Co1 Eu1 N1 Si1 (P4/nmm) was studied in r2SCAN, where its average volume per atom equals 14.3 Å³ per atom. Cr1 Mg3 O48 P16 V4 (P2) was studied in r2SCAN+U, where its average volume per atom equals 12.2 Å³ per atom. europium(II) molybdate (EuMoO4) (I41/a) was studied in r2SCAN+U+rVV10, where its average volume per atom equals 13.4 Å³ per atom. cobalt vanadium sulfide (CoV2S6) (C2/m) was studied in r2SCAN+D3(BJ), where its average volume per atom equals 17.1 Å³ per atom. L12 TiIr3 ((001) plane strained biaxially by +1%) was studied in SevenNet-0 (machine-learned potential), where its average volume per atom equals 14.6 Å³ per atom. As measured, unstrained TiIr3 (Pm-3m) has a volume of 14.21 Å³/atom (diffraction). Mg6 S5 Se1 (C2/m) was studied in r2SCAN, where its average volume per atom equals 18.1 Å³ per atom. Within PBEsol, KNa2ZnH5 (Immm) is found to have an average volume per atom of 12.7 Å³ per atom. intermetallic Hf2TiRu (P4/mmm) was studied in TM, where its average volume per atom equals 18.0 Å³ per atom. barium lutetium oxide (Ba2Lu2O5) (Ima2) was studied in r2SCAN, where its average volume per atom equals 17.9 Å³ per atom. Within r2SCAN, defect chalcopyrite HgAl2Se4 (I-4) is found to have an average volume per atom of 26.1 Å³ per atom. As measured, it has a volume of 24.99 Å³/atom (diffraction). Within r2SCAN, As1 Ge1 Mn2 (P-6m2) is found to have an average volume per atom of 16.7 Å³ per atom. Within r2SCAN+rVV10, protactinium plutonium bromide (PaPuBr5) (P21/m) is found to have an average volume per atom of 30.4 Å³ per atom. calcium palladium rhodium fluoride (Ca6Pd5RhF24) (Fmmm) was studied in HSE06, where its average volume per atom equals 13.6 Å³ per atom. Within r2SCAN+D3(BJ), Cu2Ga4As2Se3S (C2) is found to have an average volume per atom of 21.2 Å³ per atom. AlTaO4 (F-43m) was studied in MACE-MPA-0+D3(BJ) (machine-learned potential), where its average volume per atom equals 24.0 Å³ per atom. Experiment gives AlTaO4 (C2/m) a volume of 11.73 Å³/atom (diffraction). Al1 As4 Ga1 In3 P1 (C2) was studied in PET-MAD-S 1.6 (machine-learned potential), where its average volume per atom equals 25.6 Å³ per atom.